Computed values

Calculations on LiAu4 in I4/m with DFT (PBEsol) yield an E_f of -0.3 eV atom⁻¹.

Calculations on the 189Os Mössbauer spectrum of skutterudite PrOs₄Sb₁₂ with DFT (r2SCAN) yield an Os IS (vs. 189Ir source) of 0.76 mm/s.

Calculations on chalcopyrite zinc tin phosphide (ε_biax = -1% in the (001) plane) with SCAN+rVV10 yield a calculated energy band gap of 1.1 eV. As measured, unstrained ZnSnP2 (I-42d) has a band gap of 1.66 eV.

Calculations on positive charge carriers (holes) in monoclinic K₃SiTe₃ in C2/m, monoclinic with HSE06 + SOC yield a (PF/τ)_max (300 K) of 3.9 ×10¹⁰ W/(m K² s), a (PF/τ)_max (600 K) of 8.1 ×10¹⁰ W/(m K² s) and a (PF/τ)_max (900 K) of 10 ×10¹⁰ W/(m K² s).

Calculations on Ca2CmTaO6 in Pc with hybrid DFT (HSE06) yield a calculated smallest direct band-gap energy Eg,dir of 5.71 eV and a calculated Eg (with SOC) of 4.86 eV.

Calculations on rhombohedral PbMnCl₆ (lead manganese chloride) in R3̄m, rhombohedral with r2SCAN+U+rVV10 yield an E_hull of 85 meV atom⁻¹, a mass per unit volume of 3.87 g/cm3 and a formation energy with SOC of -1.022 eV atom⁻¹.

Calculations on orthorhombic Y-Ga-Al compound YGa₄Al in Pmma, orthorhombic with DFT (r2SCAN) yield an electric field gradient Vzz at Y of -1.04 ×10²¹ V/m², a ηQ(Y) of 0.39, an electric field gradient Vzz at Al of 1.52 ×10²¹ V/m², a ηQ(Al) of 0.97, a magnitude of the Al quadrupole coupling constant of 5.40 MHz and a highest-frequency Al NQR line of 1.43 MHz.

Calculations on carbon-site boron neighboring carbon-site oxygen in 3C-silicon carbide with DFT (r2SCAN) yield a binding energy for (B_C–O_C)• from B_C′ + O_C•• (energy cost of separating the pair) of 1.05 eV.

With r2SCAN+U shifted to the HSE06 gap, we obtain for rhombohedral NaIn₂UI₆ (sodium indium uranium iodide) in R3, rhombohedral a static refractive index n(0) of 2.09, an optical permittivity ε_opt of 4.36, a real refractive index (589 nm) of 2.21, a long-wavelength birefringence of 0.031, a birefringence at 589 nm of 0.041 and a constringence of 11.

With rev-vdW-DF2, we obtain for 3R-TaS2 in R3m an average volume per atom of 19 Å^3/atom. As measured, TaS2 (Fmm2) has a volume of 35.06 Å³/atom (diffraction).

Calculations on monoclinic Ca-Mg-Co compound CaMg₁₄Co in Pm, monoclinic with DFT (r2SCAN) yield an E_f of 0.1 eV atom⁻¹.

With HSE06+D3, we obtain for monoclinic As₂OS₂ in C2/m, monoclinic a calculated smallest valence-to-conduction band gap at the same k-point of 2.234 eV.